orthorhombic KGdTe₂O₈ in Cmcm, orthorhombic / r2SCAN / formation enthalpy: -1.8 eV per atom
permingeatite (Cu₃SbSe₄) / vdW-DF3-opt2 / formation enthalpy: -0.2 eV per atom; vs experimental value: formation enthalpy -178.6 kJ/mol, or -0.2314 eV/atom (powder, 298 K, EMF)
TiNiCuAl in F-43m / r2SCAN+rVV10 / formation enthalpy: -0.5 eV per atom
Na2NpSe3 in C2/m / r2SCAN+rVV10 / formation enthalpy: -1.6 eV per atom